First-principles data

Task: estimate the r²SCAN+rVV10 result for VSiTe3 (space group P-1).
Answer: energy above hull 25 meV/atom, cohesive energy 3.79 eV/atom, states at Fermi level 0.31 per eV per atom, unenhanced Sommerfeld coefficient 3.65 mJ/(mol K²), density 5.56 g/cm³ and formation energy with spin-orbit coupling -0.333 eV/atom

Task: estimate the DFT (r2SCAN) result for tetragonal Zr-Co-Cu compound Zr5Co2Cu (space group I4/mcm).
Answer: energy above hull 81 meV/atom, cohesive energy 5.35 eV/atom, states at Fermi level 0.69 per eV per atom, unenhanced Sommerfeld coefficient 12.96 mJ/(mol K²) and density 7.23 g/cm³

Q: What does self-consistent phonons (a learned potential corrected by r²SCAN+rVV10, on DFT's structure as the potential relaxed it when warm) give for orthorhombic GeIrSe (space group Pbca)?
A: The vibrational entropy at 300 K by SCPH in a potential corrected to r2SCAN is 90.3 J/(mol K), the vibrational free energy at 300 K by SCPH in a potential corrected to r2SCAN is -10.4 meV per atom, the volume at 300 K by SCPH in a potential corrected to r2SCAN is 17.83 Å³ per atom and the anharmonicity σ at 300 K by SCPH in a potential corrected to r2SCAN+rVV10 is 0.14.

Task: estimate the DFT (r2SCAN) result for orthorhombic Ti-Ta-Nb compound TiTa4Nb3 (space group Pmmm).
Answer: energy above hull 31 meV/atom, cohesive energy 6.95 eV/atom, states at Fermi level 1.31 per eV per atom, unenhanced Sommerfeld coefficient 24.72 mJ/(mol K²), density 12.18 g/cm³ and formation energy with spin-orbit coupling 0.018 eV/atom

Task: estimate the PBEsol+DMFT result for tetragonal NiBiNO (space group P4/nmm) (at 3 GPa).
Answer: electronic heat capacity coefficient γ 2.092 mJ/(mol K²)

Task: estimate the DFT (r2SCAN) result for Ni3Rh3Cu (space group P63/m).
Answer: energy above hull 66 meV/atom, cohesive energy 4.82 eV/atom, states at Fermi level 1.13 per eV per atom, unenhanced Sommerfeld coefficient 18.69 mJ/(mol K²) and density 10.54 g/cm³

Task: estimate the DFT (r2SCAN) result for tetragonal La-Y-Al compound La2YAl (space group P4mm).
Answer: energy above hull 48 meV/atom, cohesive energy 4.10 eV/atom, states at Fermi level 0.72 per eV per atom, unenhanced Sommerfeld coefficient 6.76 mJ/(mol K²) and density 5.22 g/cm³

Q: What does DFT (r2SCAN) give for hexagonal CeRu3Si2 (cerium ruthenium silicide) (space group P6/mmm)?
A: The energy above hull is 93 meV/atom, the cohesive energy is 6.06 eV/atom, the states at Fermi level is 0.90 per eV per atom, the unenhanced Sommerfeld coefficient is 12.72 mJ/(mol K²) and the density is 8.51 g/cm³.
Measurements on it find a Sommerfeld coefficient of 39 mJ/(mol K²).

Q: What does DFT (r2SCAN) give for orthorhombic YTh2P3 (yttrium thorium phosphide) (space group Immm)?
A: The energy above hull is 11 meV/atom, the cohesive energy is 6.14 eV/atom, the states at Fermi level is 0.44 per eV per atom, the unenhanced Sommerfeld coefficient is 6.24 mJ/(mol K²), the density is 7.28 g/cm³ and the formation energy with spin-orbit coupling is -1.780 eV/atom.

Task: estimate the DFT (r2SCAN) result for orthorhombic ScCo2Ge4 (scandium cobalt germanide) (space group Pnma).
Answer: energy above hull 33 meV/atom, cohesive energy 4.44 eV/atom, states at Fermi level 0.27 per eV per atom, unenhanced Sommerfeld coefficient 4.48 mJ/(mol K²) and density 7.35 g/cm³

Task: estimate the r²SCAN+rVV10 result for amorphous Hf0.53Al0.39Ti0.08O1.8 (remark: a learned potential made the glass).
Answer: vibrational entropy at 300 K 2.10 k_B per atom and zero-point energy 76.3 meV/atom

Q: What does PBEsol+DMFT give for tetragonal ScVSb (scandium vanadium antimonide) (space group I4/mmm)?
A: The electronic heat capacity coefficient γ is 8.865 mJ/(mol K²).

Q: What does r²SCAN+rVV10 give for amorphous B-Si-N (24 at.% Si and 9 at.% N, balance B, density 2.292 g/cm³) (remark: a learned potential made the glass)?
A: The vibrational entropy at 300 K is 1.34 k_B per atom and the zero-point energy is 103 meV/atom.

Task: estimate the DFT (r2SCAN) result for monoclinic Sr-Ni-Au compound Sr8NiAu2 (space group C2/m).
Answer: energy above hull 39 meV/atom, cohesive energy 2.65 eV/atom, states at Fermi level 0.67 per eV per atom, unenhanced Sommerfeld coefficient 17.4 mJ/(mol K²), density 4.21 g/cm³ and formation energy with spin-orbit coupling -0.297 eV/atom

Task: estimate the PBEsol+DMFT result for Y2CoPtB (space group P4/mmm) (+1.5% biaxial strain in the (110) plane).
Answer: electronic heat capacity coefficient γ 12.975 mJ/(mol K²)

Task: estimate the DFT (r2SCAN) result for monoclinic Ca2Fe12As7 (calcium iron arsenide) (space group Pm).
Answer: energy above hull 66 meV/atom, cohesive energy 4.07 eV/atom, states at Fermi level 0.41 per eV per atom, unenhanced Sommerfeld coefficient 20.2 mJ/(mol K²) and density 6.77 g/cm³

Task: estimate the DFT (r2SCAN) result for La3CoAl (space group C2/m).
Answer: energy above hull 83 meV/atom, cohesive energy 4.17 eV/atom, states at Fermi level 0.74 per eV per atom, unenhanced Sommerfeld coefficient 8.75 mJ/(mol K²) and density 6.05 g/cm³

Task: estimate the DFT (r2SCAN) result for Nb6RuPd (space group I4/mmm).
Answer: energy above hull 76 meV/atom, cohesive energy 6.27 eV/atom, states at Fermi level 0.86 per eV per atom, unenhanced Sommerfeld coefficient 16.16 mJ/(mol K²) and density 9.30 g/cm³

Q: What does r²SCAN+rVV10 give for orthorhombic Ba3YTe4 (barium yttrium telluride) (space group Cmmm)?
A: The energy above hull is 52 meV/atom, the cohesive energy is 4.56 eV/atom, the states at Fermi level is 0.31 per eV per atom, the unenhanced Sommerfeld coefficient is 5.84 mJ/(mol K²), the density is 5.43 g/cm³ and the formation energy with spin-orbit coupling is -1.921 eV/atom.

Task: estimate the PBEsol+DMFT result for Ta2V2C3 (space group R3m).
Answer: electronic heat capacity coefficient γ 9.366 mJ/(mol K²)

Q: What does DFT (r2SCAN) give for monoclinic Hf2ZrTaN4 (hafnium zirconium tantalum nitride) (space group P2/m)?
A: The energy above hull is 128 meV/atom, the cohesive energy is 7.37 eV/atom, the states at Fermi level is 0.34 per eV per atom, the unenhanced Sommerfeld coefficient is 6.48 mJ/(mol K²), the density is 12.43 g/cm³ and the formation energy with spin-orbit coupling is -1.671 eV/atom.

Task: estimate the PBEsol+DMFT result for monoclinic Zr3Nb2Se10 (zirconium niobium selenide) (space group C2/m).
Answer: electronic heat capacity coefficient γ 12.82 mJ/(mol K²)

Q: What does r²SCAN+rVV10 give for tetragonal AgAu2AlTe4 (silver gold aluminum telluride) (space group I-42m)?
A: The energy above hull is 117 meV/atom, the cohesive energy is 3.19 eV/atom, the states at Fermi level is 0.61 per eV per atom, the unenhanced Sommerfeld coefficient is 11.44 mJ/(mol K²), the density is 7.23 g/cm³ and the formation energy with spin-orbit coupling is -0.118 eV/atom.

Q: What does r²SCAN+U give for rhombohedral MgNiCo3O8 (magnesium nickel cobalt oxide) (space group R-3m)?
A: The isochoric heat capacity (50 K) is 18 J/(mol K), the isochoric heat capacity (100 K) is 66 J/(mol K), the isochoric heat capacity (200 K) is 168 J/(mol K), the isochoric heat capacity (298 K) is 231 J/(mol K), the isochoric heat capacity (600 K) is 295 J/(mol K) and the isochoric heat capacity (1000 K) is 313 J/(mol K).